r²SCAN+rVV10 run on ZrTeSe2 [P21/m, No. 11] finished: Drude plasma frequency = 0.57 eV, Fermi velocity v_F (rms) = 2.72 ×10⁵ m/s, bulk resistivity × electron mean free path = 479 ×10⁻¹⁶ Ω m², ħω_p,min = 0.26 eV, maximum Drude plasma frequency = 0.78 eV, resistivity–mean free path product along the best axis = 325 ×10⁻¹⁶ Ω m²
r²SCAN run on Rh4CuAl5 [P4/mmm, No. 123] finished: bulk modulus = 196 GPa
r²SCAN run on Rh2VGa [I4/mmm, No. 139] finished: ΔH_f = -0.62 eV/atom
the Bethe-Salpeter equation (on r²SCAN's bands) run on RbKCO3 [C2/c, No. 15] finished: BSE binding energy of the lowest singlet exciton = 2.027 eV, energy difference ΔE between the first non-dark singlet state and the lowest singlet state = 1810 meV, exciton singlet–triplet splitting = 287.1 meV
r²SCAN + spin-orbit coupling run on K2S5 [P212121, No. 19], electron transport finished: highest power factor normalised by the relaxation time at 300 K = 8.0 ×10¹⁰ W/(m K² s), highest power factor normalised by the relaxation time at 600 K = 14 ×10¹⁰ W/(m K² s), highest power factor normalised by the relaxation time at 900 K = 17 ×10¹⁰ W/(m K² s)
r²SCAN run on SrAuSi3 [I4mm, No. 107] finished: R at λ = 450 nm = 54 %, R at λ = 550 nm = 55 %, R at λ = 633 nm = 51 %, R at λ = 650 nm = 50 %
r²SCAN run on HfPt2Zn3 [P6/mmm] finished: R at λ = 450 nm = 47 %, R at λ = 550 nm = 47 %, R at λ = 633 nm = 61 %, R at λ = 650 nm = 64 %
r²SCAN run on B2 ScRh [Pm-3m] finished: bare intraband plasma frequency ħω_p = 4.57 eV, lowest bulk plasmon energy = 10.94 eV, −ε′/ε″ (633 nm) = 0.63, solar absorptance of an opaque sample = 41 %, luminous transmittance of a 10 nm thick film = 46 %, average interband contribution to Im(ε) in the 800–2500 nm range = 42
r²SCAN+D3(BJ) run on SiSe2 [I-42d, No. 122] finished: elastic stiffness constant C33 = 47.08 GPa, elastic stiffness constant C44 = 34.18 GPa, Hill-averaged Poisson ratio = 0.230, longitudinal sound velocity v_l (polycrystalline) = 3.606 km/s, transverse elastic wave velocity in the polycrystal = 2.136 km/s, Debye characteristic temperature from elastic data = 239.6 K
r²SCAN run on CuNbVO6 [P1, No. 1] finished: calculated band gap E_g = 1.42 eV
r²SCAN run on RbTaB2O6 [Pmn21, No. 31] finished: atomization energy per atom with SOC = 6.55 eV/atom
r²SCAN+U run on Sr3BiMnO6 [P21/c, No. 14] finished: per-atom electron population of the occupied Bi(6s) states = 1.6, DOS-weighted average of E − E_VBM over occupied Bi 6s states = -9.27 eV, per-atom electron population of the occupied Bi(6p) states = 1.6, DOS-weighted average of E − E_VBM over occupied Bi 6p states = -3.98 eV, per-atom electron population of the occupied Mn(3d) states = 4.9, DOS-weighted average of E − E_VBM over occupied Mn 3d states = -3.64 eV
r²SCAN run on Ba2Pd6SiP [R-3m, No. 166] finished: phosphorus electric field gradient (V_zz) = 0.99 ×10²¹ V/m², (V_xx − V_yy)/V_zz at the P site = 0.00
derived from G0W0@HSE06 run on Y(NO3)3 [R3, No. 146] finished: G0W0 correction to the HSE06 band gap = 2.94 eV
r²SCAN run on MgAl2O4 [P3m1, No. 156] finished: bulk/shear modulus ratio = 1.79, longitudinal wave speed c_L = 9.84 km/s, transverse sound velocity = 5.57 km/s, average sound velocity = 6.19 km/s, θ_Debye = 873 K, glass limit of κ_lat = 2.6 W/m·K; vs measured: MgAl2O4 (Fd-3m): Debye temperature = 863 K (298 K, from elastic constants); MgAl2O4 (spinel, Fd-3m): longitudinal speed of sound = 9.785 km/s (298 K, zero-pressure intercept of fit to high-pressure data, sideband fluorescence), transverse speed of sound = 5.65 km/s
r²SCAN+rVV10 shifted to the HSE06 gap run on CH7N7O4 [Pc] finished: absorption threshold for vertical transitions at α = 1 μm⁻¹ = 4.17 eV, calculated absorption onset relative to the band gap = 0.51 eV, absorption threshold for vertical transitions at α = 10 μm⁻¹ = 4.38 eV, direct absorption coefficient at 589 nm = 0.00 per μm, ideal solar conversion efficiency of a 0.5 micron thick PV cell without phonon-assisted absorption = 0.2 %
HSE run on beta-Si3N4 [P63/m, No. 176], native Si interstitial (Si(i)) finished: acceptor ionization energy (0/-) = 3.90 eV, (0/-) charge transition level below the CBM = 1.87 eV, (-/2-) charge transition level above the VBM = 4.64 eV, (-/2-) charge transition level below the CBM = 1.13 eV, (2-/3-) charge transition level above the VBM = 5.37 eV, (2-/3-) charge transition level below the CBM = 0.39 eV
r²SCAN+U run on AgNi4O5 [C2/m, No. 12] finished: largest atomic magnetic moment = 1.66 Bohr magnetons, μ_0M = 0.00 T, ferromagnetic stabilization energy relative to the lowest competing magnetic order = -66 meV per magnetic atom
r²SCAN+U run on NaLi2TiCl6 [P1, No. 1] finished: shortest Ti–Cl bond length = 2.43 Å, shortest Li–Cl bond length = 2.46 Å, shortest Na–Cl bond length = 2.69 Å
r²SCAN+rVV10 run on SrBiO3(010) with a BaSnO3(110) overlayer finished: work of separation per unit area = 2.42 J/m², minimum interfacial distance = 2.04 Å, interfacial dipole shift = 0.539 eV
HSE run on Rb2Au2UTe4 [C2/m] finished: calculated lowest direct bandgap = 1.42 eV
r²SCAN run on Ni7Cu3 [C2/m, No. 12] finished: nearest-neighbour Ni–Ni distance = 2.45 Å, shortest Ni–Cu bond length = 2.46 Å
HSE run on ferroelectric LiTaO3, uniaxial strain ε = -1% along [1-100] finished: volume = 10.4 Å3/atom; vs measured: unstrained LiTaO3 (R3c): volume = 10.56 Å³/atom (diffraction)
r²SCAN run on Si3H4 [I-4m2], no spin finished: crystallographic density D_x = 1.30 g/cm³, cohesive energy = 3.23 eV/atom